Simulation summary

1. orthorhombic NbNiGe [Pnma, orthorhombic]: r2SCAN meta-GGA magnetic moment per atom 0.0 μB per atom
2. monoclinic RbGaSb₂ [Cc, monoclinic]: r2SCAN+rVV10 density 4.74 g/cc, crystal binding energy relative to isolated atoms 2.78 eV/atom
3. hexagonal LiPt [P6̄m2, hexagonal]: r2SCAN meta-GGA density 12.34 g/cc, crystal binding energy relative to isolated atoms 4.27 eV/atom, total DOS at the Fermi energy 0.28 per eV per atom
4. BiSbSeTe2, Br substituting for Te (next to 2 Bi and 1 Sb) in a sheet, 1 in 8: WC (remark: doubtful) vacuum work function 4.3 eV
5. wurtzite zinc telluride, +1.6% uniaxial deformation along [0001]: GGA-PBEsol calculated band-gap energy 1.2 eV; vs experiment: ZnTe (P63mc): band gap 2.3 eV (nanostructure, micro-photoluminescence of single nanowires at room temperature)
6. delta-Al₃Ni₂, +1% uniaxial deformation along [0001]: GGA-PBEsol mean strain normal to the load axis -0.177 %
7. tetragonal Pb₂SnTiO₆ [P4/mmm, tetragonal]: revTPSS (remark: doubtful: it includes the strain energy of another functional's geometry) E_f -1.9 eV/atom
8. zinc oxide, uniaxial [0001] strain of +2.25%, laterally clamped: GGA-PBEsol lowest optical phonon frequency at Γ (imaginary shown as negative) 89.58 cm^-1
9. Ga2NAs [P-4m2]: PET-OMAD-S (machine-learned potential) elastic tensor component C44 64.77 GPa, Voigt-Reuss-Hill Poisson ratio ν_VRH 0.253, empirical-model Hv 9.264 GPa, longitudinal sound velocity vl (polycrystalline) 5.668 km s⁻¹, polycrystalline shear wave velocity 3.259 km s⁻¹, Debye temperature (elastic) 424.0 K
10. orthorhombic TaCoP [Pnma, orthorhombic]: GGA-PBEsol density 12.14 g/cc, total DOS at the Fermi energy 0.69 per eV per atom
11. UAl3C3 [P63/mmc]: r2SCAN meta-GGA transport spin polarisation Pt (negative for minority spin) -29 %, ħω_p (minimum over directions) 0.83 eV, maximum directional plasma frequency ωp,max 2.85 eV, ρλ 35.1 10⁻¹⁶ Ω m², best-axis resistivity scaling figure of merit ρ0 × λ 24.3 10⁻¹⁶ Ω m², worst-axis ρλ product 298.7 10⁻¹⁶ Ω m²
12. orthorhombic CsNaF₂ [Cmcm, orthorhombic]: r2SCAN meta-GGA rigidity modulus 8.4 GPa, Young's modulus E 23 GPa
13. α-LiFeO2-type lithium indium oxide, (100) biaxial strain, ε = +3.6%: GGA-PBEsol lowest optical phonon frequency at Γ (imaginary shown as negative) 66.90 cm^-1, mean high-frequency relative permittivity 4.440, long-wavelength index of refraction (isotropic average) 2.107
14. post-perovskite calcium titanate: HSE06 hybrid DFT (remark: without LO-TO splitting) highest optical phonon frequency at Γ 767 cm^-1
15. tetragonal SrAu₂Si₂ [I4/mmm, tetragonal]: GGA-PBEsol elastic tensor component C33 166.6 GPa, elastic tensor component C44 56.99 GPa, Voigt-Reuss-Hill Poisson ratio ν_VRH 0.301, longitudinal sound velocity vl (polycrystalline) 4.161 km s⁻¹, polycrystalline shear wave velocity 2.221 km s⁻¹, Debye temperature (elastic) 274.9 K
16. InGaAl2P4 [I-42m]: GFN1-xTB (tight binding) mean atomic volume 23 Å³/atom
17. rhombohedral thallium(I) oxide [R3̄m, rhombohedral], two-dimensional crystal, 4 monolayers: DFT-LDA cleaving energy 0.3 J/m2
18. YScTa2O8 [P2], +0.8% biaxial strain in the (001) plane: SevenNet-l3i5 (machine-learned potential) strain-induced change in total energy 1.225 meV per atom, mean in-plane stress σ∥ (positive = tensile) 1.926 GPa
19. tetragonal BaMnS₂ [P4/nmm, tetragonal]: r2SCAN+rVV10 density 4.35 g/cc, ΔE vs. competing phases 37 meV per atom, crystal binding energy relative to isolated atoms 4.75 eV/atom; vs experiment: BaMnS2 (SrZnO2 type, Pnma): density 4.11 g/cm³ (pycnometry)
20. orthorhombic CaNiMn₂O₅ [Pbcm, orthorhombic], double counting: following, kelvin: 600: PBEsol+DMFT at 600 K, paramagnetic paramagnetic bandgap Eg calculated with DMFT 2.0 eV, largest long-lived local moment along one axis in paramagnetic DMFT 3.9 μB, largest instantaneous local magnetic moment along one axis from DMFT 3.98 μB
21. rhombohedral Mg₃CdS₄ [R3̄m, rhombohedral]: HSEsol calculated smallest direct gap 3.29 eV, density 3.64 g/cc, ΔE vs. competing phases 37 meV per atom
22. orthorhombic MgZnSSe [Pmm2, orthorhombic], (010) biaxial strain, ε = +1.6%: GGA-PBEsol lattice parameter a 4.018 Å, b 3.947 Å, c 5.756 Å, density 3.651 g/cc, ⟨dNN⟩ 2.413 Å, shortest Se nearest-neighbour distance 2.444 Å
23. Si(001) slab with an additional 2 Ge, 1 Si and 2 H (config. 525819): PBEsol total energy change from the initial state -1.07 eV
24. orthorhombic Cu₂HfCl₄F₂ [Fmmm, orthorhombic]: r2SCAN+rVV10 density 3.92 g/cc, ΔE vs. competing phases 94 meV per atom, crystal binding energy relative to isolated atoms 4.38 eV/atom
25. orthorhombic CsNaPd₄As₄ [Pmc2₁, orthorhombic], (100) face: r2SCAN meta-GGA vacuum work function 0.9 eV
26. tetragonal Ga₂AlP₃ [I4̄m2, tetragonal], (100) face, film 7.7 angstroms in thickness: HSE06@PBE valence band maximum below the vacuum level 6.0 eV
27. Zn2GeSiAs4 [I-4]: r2SCAN+rVV10 highest hole effective mass in any crystal direction 0.37 m_e, energy separation to the next band at the valence band maximum 0.08 eV, minimum CB to CB+1 separation ΔE_min around the CBM 0.56 eV, minimum splitting between the top two valence bands near the VBM 0.01 eV, energy of the lowest opposite-spin conduction state above the conduction band minimum 0.00 eV, splitting between the spin-up and spin-down valence band maxima 0.00 eV
28. monoclinic LiCuNbBr₇ [C2/m, monoclinic]: r2SCAN+rVV10 E_f -1.0 eV/atom
29. tetragonal Hf₄CN₂ [I4/mmm, tetragonal]: PET-MAD-S 1.6 (machine-learned potential) lowest optical phonon frequency at Γ (imaginary shown as negative) 130.7 cm^-1
30. tetragonal Na₃Cu₈Se₈ [P4/mmm, tetragonal]: r2SCAN+rVV10 density 5.27 g/cc, ΔE vs. competing phases 31 meV per atom, crystal binding energy relative to isolated atoms 3.50 eV/atom, total DOS at the Fermi energy 0.48 per eV per atom
31. HgInGaTe4 [I-4]: r2SCAN+rVV10 magnetic moment per atom 0.0 μB per atom
32. GeSc2SeTe3 [Imm2], (100) surface, 8.7 Å film: rev-vdW-DF2 (remark: doubtful: it includes the strain energy of another functional's geometry) surface energy γ 0.4 J/m2